The measured ionization energy of boron (B) is 8.30 eV. Ruthenium (Ru) has an ionization energy of 7.36 eV. The ionization energy of nickel (Ni) is 7.64 eV. The measured ionization energy of gadolinium (Gd) is 6.15 eV.